Simulation summary

Compound & Symmetry & Case & Theory & Remark & Result & expt. \\
\hline
rhombohedral Mn$_4$Co$_8$Al$_3$Ge & R$\bar{3}$m & - & r²SCAN & - & average Bader volume per Mn atom 10.4 Å^3; average Bader volume per Co atom 13.9 Å^3; average Bader volume per Al atom 5.3 Å^3; average Bader volume per Ge atom 13.0 Å^3 & - \\
monoclinic KLiSrI$_4$ & P2$_1$/m & - & r²SCAN+rVV10 & - & calculated minimum direct band gap 4.18 eV; calculated band gap with SOC 3.82 eV & - \\
AlB2-type molybdenum diboride & - & -1% uniaxial deformation along [1$\bar{1}$00] & HSE06 & - & V/N 9 Å³ per atom & unstrained MoB2 (P6/mmm): volume 8.27 Å³/atom (diffraction) \\
Sc2MgIr4In & P4/mmm & - & r²SCAN & - & absorption cross section per unit volume of a small sphere in water from 400 to 700 nm 19 μm²/μm³; absorption cross section per unit volume of a small sphere in water from 700 to 1350 nm 4.3 μm²/μm³ & - \\
rhombohedral AgCd$_2$Ga & R3m & - & SOGGA & - & near-Fermi-level density of states (DOS, window half-width ≈ 0.2 eV) 0.293 states/eV per atom; Fermi velocity averaged over the Fermi surface 9.882 10⁵ m/s & - \\
spinel CuRh2S4 & Fd-3m & - & r²SCAN & without LO-TO splitting & maximum zone-center phonon frequency (no LO-TO splitting) 392 cm^-1 & - \\
MgBe2S3 & Cc & (010) surface, ending in MgBeS over S, from the bulk band edges & r²SCAN & - & surface ionization energy 6.3 eV & - \\
tetragonal Zr$_2$FeRh & P4/mmm & - & r²SCAN & - & V$_{zz}$ at the Rh nucleus 4.08 ×10²¹ V/m²; Rh-site field-gradient asymmetry parameter 0.00 & - \\